Crystal, Symmetry, Case, Method, Result, lab value
Al2Au4Ca3, C2/m, -, DFT (r2SCAN), average Bader charge of Ca 1.43 e; average Bader charge of Au -1.80 e; average Bader charge of Al 1.45 e, -
AuIn4La12Ni, P-62m, -, DFT-PBEsol, formation energy per atom -0.38 eV/atom, -
F2I2Nb, Immm, -, r2SCAN+rVV10, energy above the convex hull 0.0 meV/atom; cohesive energy per atom 4.23 eV/atom; ρ 4.99 g/cc; formation energy per atom including spin-orbit coupling -1.933 eV/atom, -
berlinite (aluminum orthophosphate), P3_121, "Cl atom occupying an O lattice site (Cl(O)), site 6c at 0.16 0.74 0.78", r2SCAN with HSE06 band edges, "E_ZPL (hole capture, initial charge -1) 4.82 eV; reorganisation energy λ for hole capture by a centre of charge -1 2.62 eV; mean phonon energy Eph for capture of a hole by the -1 charge state 48 meV; classical barrier height Eb for nonradiative h⁺ capture at q = -1 0.46 eV; PL peak position for radiative hole capture by the -1 charge state 2.20 eV; PL FWHM (300 K, hole capture, initial charge -1) 0.98 eV", -
Ge2La4Pd, I-42d, -, DFT (r2SCAN), maximum ρλ over the transport axes 60.5 ×10⁻¹⁶ Ω m², -
C3N3Ti4V2, P3m1, -, PET-OMat-S (machine-learned potential), bulk modulus B 266 GPa, -
As6AuPd2, Pca2_1, -, DFT (r2SCAN), formation energy per atom -0.23 eV/atom, -
mercurous sulphate, P2/c, -, DFT (r2SCAN), formation energy per atom -1.02 eV/atom, "formation enthalpy = -740 kJ/mol (298.15 K, CODATA evaluation of measurements)"
Ca3HfO32V12, C2/m, -, r2SCAN+U, shear modulus G 45 GPa; E-modulus 113 GPa, -
scandium chromite, R-3, -, "a learned potential, on a structure that the potential relaxed and DFT didn't", "volume after relaxation with a machine-learning interatomic potential instead of DFT 10.58 Å³ per atom; formation energy from a machine-learning potential on its own relaxed structure without DFT relaxation -3.098 eV/atom; MLP-predicted formation energy with respect to competing phases for a structure relaxed by the MLP only, without DFT 49 meV/atom", -
CoH8Na5, Cmmm, -, DFT (r2SCAN), r2SCAN gap without SOC 2.54 eV, -
F6NiPd, R-3, +0.75% shear strain between [0001] and [11-20], MACE-MPA-0 (machine-learned potential), lowest q = 0 optical phonon frequency ν_opt (minus sign if imaginary) 122.1 cm⁻¹, -